* Ti3NbC2 (space group No. 166): r2SCAN energy above the ground-state hull 79 meV/atom, cohesive energy 6.63 eV atom⁻¹, Fermi-level density of states 0.74 per eV per atom, Sommerfeld constant without mass enhancement 10.44 mJ/(mol K²), ρ 5.36 g cm⁻³
* ZrTaPd14 (space group No. 123): r2SCAN energy above the ground-state hull 41 meV/atom, cohesive energy 4.82 eV atom⁻¹, Fermi-level density of states 0.80 per eV per atom, Sommerfeld constant without mass enhancement 30.4 mJ/(mol K²), ρ 11.95 g cm⁻³, E_form (SOC) -0.379 eV atom⁻¹
* GeSi5 (space group No. 10): PET-OMAD-S (machine-learned potential) softest optical mode frequency at q = 0 (negative if unstable) 83.79 cm-1, coefficient of linear expansion at 300 K averaged over the three principal axes 2.085 10⁻⁶/K, mode-averaged Grüneisen parameter at T = 300 K 0.315, isobaric heat capacity at 300 K 123.66 J/(mol K), entropy (298.15 K) 135.18 J/(mol K)
* La7Ni3 (space group No. 186): r2SCAN energy above the ground-state hull 0.0 meV/atom, cohesive energy 4.35 eV atom⁻¹, Fermi-level density of states 0.95 per eV per atom, Sommerfeld constant without mass enhancement 22.4 mJ/(mol K²), ρ 6.71 g cm⁻³; vs measured: Sommerfeld coefficient = 44 mJ/(mol K²)
* ordered La2Sn0.5Si0.5Te (space group No. 10): r²SCAN+rVV10 energy above the ground-state hull 37 meV/atom, cohesive energy 5.16 eV atom⁻¹, Fermi-level density of states 0.13 per eV per atom, Sommerfeld constant without mass enhancement 1.24 mJ/(mol K²), ρ 5.89 g cm⁻³, E_form (SOC) -1.381 eV atom⁻¹
* LaY2AcSe4 (space group No. 10): r²SCAN+rVV10 energy above the ground-state hull 9 meV/atom, cohesive energy 5.57 eV atom⁻¹, Fermi-level density of states 0.45 per eV per atom, Sommerfeld constant without mass enhancement 8.48 mJ/(mol K²), ρ 6.74 g cm⁻³, E_form (SOC) -2.121 eV atom⁻¹
* Ag2GaBSe4 (space group No. 82): r2SCAN CV,m at 50 K 72.8 J/(mol K), CV,m at 100 K 126.4 J/(mol K), CV,m at 200 K 166.4 J/(mol K), CV,m at 298 K 181.6 J/(mol K), CV,m at 600 K 194.4 J/(mol K), CV,m at 1000 K 197.6 J/(mol K)
* Ba3GeS5 (space group Pnma): r²SCAN+rVV10 CV,m at 50 K 81.9 J/(mol K), CV,m at 100 K 146.7 J/(mol K), CV,m at 200 K 193.5 J/(mol K), CV,m at 298 K 208.8 J/(mol K), CV,m at 600 K 220.5 J/(mol K), CV,m at 1000 K 223.2 J/(mol K)